First-principles data

* intermetallic ScMg5Au6 (space group Immm, #71): r2SCAN width of the hyperbolic region 0.00 eV, average interband ε₂ between 800 and 2500 nm 53
* intermetallic NaSrZnBi (space group F-43m, #216): SevenNet-0 (machine-learned potential) cell volume per atom 30.5 Å3/atom
* barite (barium sulphate): HSE06 formation enthalpy -2.35 eV atom⁻¹ [experimental value: formation enthalpy = -1473.2 kJ/mol (298 K)]
* HfZrSe3Te (space group P3m1, #156): HSE06+D3(BJ) calculated band gap 0.00 eV
* Tl2NpI2Br4 (space group C2/m): r²SCAN+U E_hull 40 meV atom⁻¹, D_calc 5.77 g/cm³
* WMoTeSe2S (space group P3m1, #156): r²SCAN+rVV10 density of states at the Fermi energy 0.062 per eV per atom
* Ca4ScTe5 (space group I4/mmm): r²SCAN+rVV10 plasma energy ħω_p 1.96 eV, r.m.s. Fermi speed 4.17 ×10⁵ m/s, ρ0λ product 55.2 ×10⁻¹⁶ Ω m², ħω_p,min 0.72 eV, largest principal plasma frequency 2.35 eV, resistivity–mean free path product along the best axis 39.3 ×10⁻¹⁶ Ω m²
* FePS (space group Pmn2_1, #31): r²SCAN+SOC magnetocrystalline anisotropy constant 0.17 MJ/m³, MAE 0.044 meV per magnetic atom
* germanous oxide (space group Pca2_1, #29), As_Ge center, in the growth that favours it most: r²SCAN+rVV10 with HSE06 band edges (remark: further charges may be stable) formation energy at the VBM for charge state +1 0.55 eV, formation energy at the VBM for charge state 0 2.10 eV, formation energy at the VBM for charge state -1 3.56 eV, formation energy at the VBM for charge state -2 5.39 eV, formation energy at the VBM for charge state -3 6.67 eV
* SrGaSn (space group P63/mmc): r2SCAN compression modulus 43 GPa
* orthorhombic-I zirconium oxide, Va_Zr center: r²SCAN with HSE06 band edges (remark: further charges may be stable) ZPL (e⁻ capture at q = -1) 3.41 eV, Franck–Condon relaxation energy on electron trapping by the -1 charge state 1.36 eV, average phonon energy ⟨ħω⟩ for electron trapping at a defect of charge -1 80 meV, lower-bound Huang-Rhys factor for capture of an electron by the defect with charge -1 17.0, classical barrier for electron capture by multiphonon emission at a center of charge -1 0.77 eV, Eem (radiative e⁻ capture, initial charge -1) 2.04 eV
* LaPd2ZnGa (space group I-4m2): r2SCAN average atomic basin volume of lanthanum from Bader analysis 22.4 Å3, average atomic basin volume of palladium from Bader analysis 22.4 Å3, average atomic basin volume of zinc from Bader analysis 14.9 Å3, average atomic basin volume of gallium from Bader analysis 16.3 Å3
* aluminum tungsten oxide (Al2WO6) (space group P-31m, #162), Ni_Al center: the study of a defect in HSE06 (with r²SCAN's lattice and size correction) donor ionisation energy EC − ED calculated with HSE06 3.00 eV, defect acceptor ionization energy EA − EV calculated with HSE06 0.97 eV, HSE06 trap depth of the deepest defect level, relative to the nearest band edge 0.97 eV
* Ti4CrCN4 (space group R-3m, #166), H_i× center, 40-atom cell, from the pure elements: MACE-MPA-0 (machine-learned potential) E_form 1.40 eV
* wurtzite gallium mononitride (space group P6_3mc, #186), Si_Ga-Si_Ga pair: HSE06 Eb for Fermi energy at the valence band edge (energy released on pairing) -0.59 eV, Eb for Fermi energy at mid-gap (energy released on pairing) -0.59 eV, Eb for Fermi energy at the conduction band edge (energy released on pairing) -0.59 eV, Eb for neutral defects (energy released on pairing) -0.59 eV
* Eu5O4(SeO3)2Cl3 (space group C2/m): r2SCAN net magnetization 1.03 T
* monolayer MoTe2 on Ga(010): r²SCAN+rVV10 rigid work of separation 0.623 J m-2, interfacial spacing 2.72 Å, work function Φ of the contact 4.85 eV, change in E_vac after adding the 2D layer -0.686 eV
* Na2PtRh2O6 (space group C2/m): r²SCAN shifted to the HSE06 gap direct optical absorption onset E_onset at 1 μm⁻¹ 3.20 eV, calculated absorption onset energy minus bandgap 0.20 eV, direct optical absorption onset E_onset at 10 μm⁻¹ 3.54 eV, α at 589 nm (direct transitions only) 0.00 per μm, theoretical maximum power conversion efficiency of a 0.5 μm thick solar cell from direct absorption 2.5 %
* intermetallic Zr2InGa (space group P4/mmm, #123): r2SCAN C11 182 GPa, C12 66.0 GPa, C13 71.8 GPa, C33 173 GPa, C44 82.5 GPa, C66 25.8 GPa
* HgZn4S4Te (space group Imm2, #44): HSE06 D_calc 5.264 g/cm³, mean nearest-neighbour (NN) spacing 2.413 Å, lattice parameter along the a axis 3.985 Å, b 4.014 Å, c-axis length 28.32 Å, average distance from the Hg site to its 4 nearest neighbors 2.664 Å
* Rb2Ga2As2O (space group C2/m, #12): LAK formation enthalpy -1.02 eV atom⁻¹
* B2 TiPt: r²SCAN+rVV10 cell volume per atom 15.7 Å3/atom [experimental value: volume = 16.26 Å³/atom (diffraction)]
* C8H8O2 (space group P-1): r²SCAN+rVV10 occupation n_2p per C atom 2.7, barycentre of the filled part of the C 2p band referenced to the valence band edge Ev -4.31 eV, occupation n_1s per H atom 0.7, barycentre of the filled part of the H 1s band referenced to the valence band edge Ev -5.18 eV, occupation n_2p per O atom 4.6, barycentre of the filled part of the O 2p band referenced to the valence band edge Ev -4.09 eV
* cubic SrTiO3(100) deposited on B1 MgO(100): r²SCAN+rVV10 work of separation 0.751 J m-2, minimum interfacial distance 1.93 Å, interfacial dipole energy 0.407 eV